## SrCuCl4 in I4/mcm
SCAN results
remark: not the ground state
maximum site-projected spin moment: 0.582 Bohr magnetons

## Na2SrZrF8 in I-4
r2SCAN meta-GGA results
convex hull distance ΔE_hull: 21 meV/atom
E_coh: 5.16 eV per atom
density: 3.73 g/cm3

## CaAuGa2Al in #44
r2SCAN meta-GGA results
abs. cross section per particle volume (small sphere in water, 400–700 nm): 12 μm²/μm³
abs. cross section per particle volume (small sphere in water, 700–1350 nm): 6.4 μm²/μm³

## MgVO3 in #63, -3% uniaxial strain along [001]
DFT (PBEsol) results
remark: without LO-TO splitting
highest phonon wavenumber at q = 0 (without LO–TO splitting): 979 cm^-1

## La4Ti3O12 in R-3, at 12 GPa
HSE06+BSE results
remark: doubtful
binding energy of the lowest Q = 0 exciton: 0.333 eV
BSE refractive index at 589 nm: 2.432

## Pd6Sn2P in #189
r2SCAN meta-GGA results
width of the hyperbolic region: 0.00 eV
average interband ε₂ between 800 and 2500 nm: 29

## Pm-3m HoMg(111) on R-3c AlF3(0001)
r2SCAN+rVV10 results
shortest film–substrate distance: 2.04 angstrom
interface dipole potential step ΔV: -1.62 eV

## TiPt2Zn in I4/mmm
r2SCAN meta-GGA results
ρλ figure of merit along the worst transport axis: 58.3 ×10⁻¹⁶ Ω m²

## Rb4K2Fe2O5 in #12
r2SCAN+U shifted to the HSE06 gap results
zero-frequency electronic refractive index: 1.78
electronic dielectric constant: 3.17
refractive index at 589 nm: 1.85
birefringence in the long-wavelength limit: 0.038
birefringence at a wavelength of 589 nm: 0.059
ν_d: 14

## Mg5Ni6Al in #71
r2SCAN meta-GGA results
ρλ figure of merit along the worst transport axis: 13.6 ×10⁻¹⁶ Ω m²
transport spin polarization P_t: 50 %

## CeAuAl in #62
r2SCAN meta-GGA results
formation energy: -0.76 eV per atom

## Ba2Ca2BiAsO in #107, at 600 K
r2SCAN+rVV10 results
phonon frequency below which 50% of the heat is carried for a grain size of 100 nm: 47 cm^-1
phonon frequency below which 90% of the heat is carried for a grain size of 100 nm: 206 cm^-1

## Li3NiIn2O6 in #12
r2SCAN+U results
⟨V_Bader⟩(Li): 3.1 Å3
⟨V_Bader⟩(Ni): 7.7 Å3
⟨V_Bader⟩(In): 11.3 Å3
⟨V_Bader⟩(O): 13.5 Å3

## Sn3PtS6Se2 in #156
HSE12 results
calculated minimum direct band gap: 2.441 eV

## La4Cu3MoO12 in P21/m
r2SCAN+U results
atomic volume: 14.9 Å³ per atom
measured: La4Cu3MoO12 (Pm): volume = 14.90 Å³/atom (153 K, diffraction)

## CsCuBrF2 in #63
r2SCAN+U results
Cu quadrupolar coupling magnitude: 67.0 MHz
max. NQR freq. (Cu): 33.5 MHz
zz component of the Br electric-field-gradient tensor in its principal axis system: -21.0 ×10²¹ V/m²
Br quadrupolar asymmetry parameter η_Q: 0.15
Br quadrupolar coupling magnitude: 157 MHz
max. NQR freq. (Br): 78.7 MHz

## LaYNi2Al4 in #38
r2SCAN meta-GGA results
R(450 nm): 50 %
R(550 nm): 54 %
R(633 nm): 56 %
R(650 nm): 56 %

## ordered In0.875Al0.125P in #216, electron transport
HSE06+SOC results
S at carrier concentration 1e+18 cm⁻³ and T = 300 K: -220 μV K⁻¹
S at carrier concentration 1e+19 cm⁻³ and T = 300 K: -74 μV K⁻¹
S at carrier concentration 1e+20 cm⁻³ and T = 300 K: -21 μV K⁻¹

## HoYO2Te in #11
r2SCAN meta-GGA results
zz component of the Y electric-field-gradient tensor in its principal axis system: 6.14 ×10²¹ V/m²
Y quadrupolar asymmetry parameter η_Q: 0.23
zz component of the Te electric-field-gradient tensor in its principal axis system: 5.16 ×10²¹ V/m²
Te quadrupolar asymmetry parameter η_Q: 0.70

## Ba2ZrS2Te2 in I4/mmm
LAK results
electron band mass: 0.32 mₑ

## Na2ZnS2 in #14
r2SCAN meta-GGA results
formation energy: -1.18 eV per atom

## Cs2Sc2TiSe6 in #12
HSE06 hybrid DFT results
calculated band-gap energy: 1.43 eV

## Li2O2 in #12, N_O defect
r2SCAN with HSE06 band edges results
ZPL energy for hole capture by the -1 charge state: 3.66 eV
relaxation energy for hole capture in charge state -1: 1.57 eV
avg. phonon energy (h⁺ capture at q = -1): 85 meV
Huang–Rhys factor S (lower bound, hole capture, q = -1): 18.5
classical NMP hole-capture barrier (initial charge state -1): 0.69 eV
PL peak position for radiative hole capture by the -1 charge state: 2.09 eV

## Ba2LaPtO6 in #225
r2SCAN meta-GGA results
Ba 5p orbital occupancy per atom: 5.9
DOS-weighted average of E − E_F over occupied Ba 5p states: -11.77 eV
La 5d orbital occupancy per atom: 1.4
DOS-weighted average of E − E_F over occupied La 5d states: -3.08 eV
La 4f orbital occupancy per atom: 0.3
DOS-weighted average of E − E_F over occupied La 4f states: -2.05 eV